First-principles data

rock-salt SrO, P = 6 GPa by GW (G0W0 from PBE) -> calculated Eg (direct) 4.929 eV; vs experiment: SrO (NaCl structure, Fm-3m) at ambient pressure: smallest direct gap = 5.79 eV (2 K, at X)
Ta5As3Te4 [R3m, rhombohedral] by r2SCAN+rVV10 -> formation energy -0.5 eV/atom
wurtzite AlN [P6_3mc, hexagonal], uniaxial strain ∥ [1-100]: -1.5% by DFT (PBEsol) (remark: without LO-TO splitting) -> highest Γ-point phonon frequency 720 cm^-1; vs experiment: AlN (F-43m): highest zone-centre phonon = 646 cm⁻¹ (film, infrared spectroscopic ellipsometry)
Sc2GaAlO6 [Cm, monoclinic] by DFT (r2SCAN) -> lattice constant a 11.79 Å, unit-cell edge length b 3.055 Å, cell parameter along the c axis 6.360 Å
Ag3Ir [Pm-3m, cubic] by DFT (PBEsol) -> V/N 16 Å^3/atom
AgCrSe2 [R3m, rhombohedral] by DFT (r2SCAN) -> largest principal effective mass of holes 1.22 m_0, energy separation between the highest and second-highest valence bands at the VBM k-point 0.00 eV, minimum energy separation to the next conduction band for states near the CBM 0.81 eV, minimum energy spacing between the highest and second-highest valence bands near the band edge 0.00 eV
Li2MgMn3O8 [R-3m, rhombohedral] by DFT (PBE) -> maximum site-projected spin moment 2.466 Bohr magnetons; vs experiment: Li2MgMn3O8 (cation-ordered cubic spinel, P4332): ordered moment = 3 μB (powder, for Mn, 1.8 K, SQUID magnetisation isotherm up to 7 T)
Sr2FeSnO6 [P4/mmm, tetragonal] by DFT (r2SCAN) -> crystal density 5.98 g/cm³, energy relative to competing phases 45 meV atom⁻¹, cohesive energy Ec 5.19 eV/atom, DOS at the Fermi level 0.03 per eV per atom
Sr2LaTaO6 [R-3, rhombohedral] by hybrid DFT (HSE06) -> calculated min. direct gap 5.48 eV, crystal density 6.46 g/cm³, energy relative to competing phases 27 meV atom⁻¹
LiTiSe2 [P-3m1, trigonal], at the lattice parameters of LiTiS2 by DFT (PBEsol) -> average DOS within approximately ±0.2 eV of the Fermi level 0.429 states/eV per atom, average Fermi velocity 4.559 10⁵ m/s, free-carrier plasma energy averaged over all directions 4.168 eV, intraband plasma frequency ωp (E ∥ ab) 4.654 eV, Drude plasma frequency for light polarized along c 2.965 eV, ρ × λ (directional average) 13.97 10⁻¹⁶ Ω m²
MgCdS2 [P3m1, trigonal], uniaxial strain ∥ [0001]: +3% by PET-OMAD-S+D3(BJ) (machine-learned potential) -> strain energy per atom 3.899 meV atom⁻¹, uniaxial stress σ (positive in tension) 1.898 GPa
CrB-type NbB [Cmcm] by DFT (PBEsol) -> formation energy -0.8 eV/atom